Computed values

When NbMo3 (P4/mmm) is calculated with PET-OMAD-S (machine-learned potential), the lowest optical phonon at the zone centre (negative if imaginary) is 140.6 cm⁻¹, the mean linear thermal expansion coefficient at 300 K is 5.498 10⁻⁶/K, the thermal expansion coefficient across the c axis at 300 K is 5.671 10⁻⁶/K, the thermal expansion coefficient along the c axis at 300 K is 5.152 10⁻⁶/K, the mean Grüneisen parameter at 300 K is 1.558 and the heat capacity at constant pressure at 300 K is 93.64 J/(mol K).
We ran DFT (PBEsol) on Rh2SrP2 (I4/mmm, No. 139) and found that its lowest optical phonon at the zone centre (negative if imaginary) is 99.10 cm⁻¹, its mean linear thermal expansion coefficient at 300 K is 10.94 10⁻⁶/K, its mean Grüneisen parameter at 300 K is 1.346, its heat capacity at constant pressure at 300 K is 117.50 J/(mol K) and its entropy at 298.15 K is 155.95 J/(mol K).
We ran PET-OMAD-S (machine-learned potential) on ZrSc3O (Pm-3m, No. 221) and found that its lowest optical phonon at the zone centre (negative if imaginary) is 189.4 cm⁻¹, its mean linear thermal expansion coefficient at 300 K is 10.21 10⁻⁶/K, its mean Grüneisen parameter at 300 K is 1.238, its heat capacity at constant pressure at 300 K is 115.70 J/(mol K) and its entropy at 298.15 K is 145.40 J/(mol K).
When antiperovskite Sc3BPb is calculated with DFT (PBEsol), the lowest optical phonon at the zone centre (negative if imaginary) is 110.2 cm⁻¹, the mean linear thermal expansion coefficient at 300 K is 9.289 10⁻⁶/K, the mean Grüneisen parameter at 300 K is 1.301, the heat capacity at constant pressure at 300 K is 110.00 J/(mol K) and the entropy at 298.15 K is 145.75 J/(mol K).
We ran DFT (PBEsol) on Cu3Pt (P6_3/mmc, No. 194) and found that its lowest optical phonon at the zone centre (negative if imaginary) is 71.96 cm⁻¹, its mean linear thermal expansion coefficient at 300 K is 11.88 10⁻⁶/K, its thermal expansion coefficient across the c axis at 300 K is 10.86 10⁻⁶/K, its thermal expansion coefficient along the c axis at 300 K is 13.92 10⁻⁶/K, its mean Grüneisen parameter at 300 K is 2.148 and its heat capacity at constant pressure at 300 K is 97.80 J/(mol K).
When TaZrBa2O6 (Fm-3m, No. 225) is calculated with DFT (r2SCAN), the lowest optical phonon at the zone centre (negative if imaginary) is 110.7 cm⁻¹, the mean linear thermal expansion coefficient at 300 K is 6.379 10⁻⁶/K, the mean Grüneisen parameter at 300 K is 1.416, the heat capacity at constant pressure at 300 K is 208.7 J/(mol K) and the entropy at 298.15 K is 235.1 J/(mol K).
We ran DFT (PBEsol) on BiAuBa2 (Fm-3m, No. 225) and found that its lowest optical phonon at the zone centre (negative if imaginary) is 33.01 cm⁻¹, its mean linear thermal expansion coefficient at 300 K is 21.47 10⁻⁶/K, its mean Grüneisen parameter at 300 K is 1.885, its heat capacity at constant pressure at 300 K is 102.56 J/(mol K) and its entropy at 298.15 K is 233.92 J/(mol K).
When ordered Al0.25In0.75P0.75As0.25 (Pm, No. 6) is calculated with PET-OMAD-S (machine-learned potential), the lowest optical phonon at the zone centre (negative if imaginary) is 44.38 cm⁻¹, the mean linear thermal expansion coefficient at 300 K is 5.312 10⁻⁶/K, the mean Grüneisen parameter at 300 K is 0.690, the heat capacity at constant pressure at 300 K is 45.20 J/(mol K) and the entropy at 298.15 K is 62.36 J/(mol K).
We ran PET-OMAD-S (machine-learned potential) on GaN (P42/mnm) and found that its lowest optical phonon at the zone centre (negative if imaginary) is 77.08 cm⁻¹, its mean linear thermal expansion coefficient at 300 K is 4.096 10⁻⁶/K, its mean Grüneisen parameter at 300 K is 0.819, its heat capacity at constant pressure at 300 K is 36.18 J/(mol K) and its entropy at 298.15 K is 34.40 J/(mol K). In experiments on GaN (P63mc), the heat capacity is 35.4 J/(mol K) (single crystal, 298 K, DSC) and the standard entropy is 36.4 J/(mol K) (at 298 K, by low-temperature heat-capacity calorimetry). In experiments on GaN (hexagonal, P63mc), the linear thermal expansion coefficient is 5.59 10⁻⁶/K (used for in-plane mismatch).
We ran DFT (r2SCAN) on NiMoSi2 (P4/nmm, No. 129) and found that its lowest optical phonon at the zone centre (negative if imaginary) is 143.9 cm⁻¹, its mean linear thermal expansion coefficient at 300 K is 6.681 10⁻⁶/K, its mean Grüneisen parameter at 300 K is 1.514, its heat capacity at constant pressure at 300 K is 85.84 J/(mol K) and its entropy at 298.15 K is 85.96 J/(mol K).
We ran PET-OMAD-S (machine-learned potential) on NiAl (nickel monoaluminide) (Pmmn, No. 59) and found that its lowest optical phonon at the zone centre (negative if imaginary) is 61.19 cm⁻¹, its mean linear thermal expansion coefficient at 300 K is 12.34 10⁻⁶/K, its mean Grüneisen parameter at 300 K is 1.825, its heat capacity at constant pressure at 300 K is 45.32 J/(mol K) and its entropy at 298.15 K is 51.42 J/(mol K). In the lab, NiAl (B2 (CsCl type), Pm-3m) shows a linear thermal expansion coefficient of 15.1 10⁻⁶/K. In the lab, NiAl (Pm-3m) shows a heat capacity of 10.984 cal/(mol K) (298 K). In the lab, NiAl (cubic, Pm-3m) shows a standard entropy of 54.1 J/(mol K) (298 K).
We ran DFT (r2SCAN) on YScN2 (Pmmm, No. 47) and found that its lowest optical phonon at the zone centre (negative if imaginary) is 120.8 cm⁻¹, its mean linear thermal expansion coefficient at 300 K is 9.067 10⁻⁶/K, its mean Grüneisen parameter at 300 K is 2.008, its heat capacity at constant pressure at 300 K is 81.28 J/(mol K) and its entropy at 298.15 K is 76.28 J/(mol K).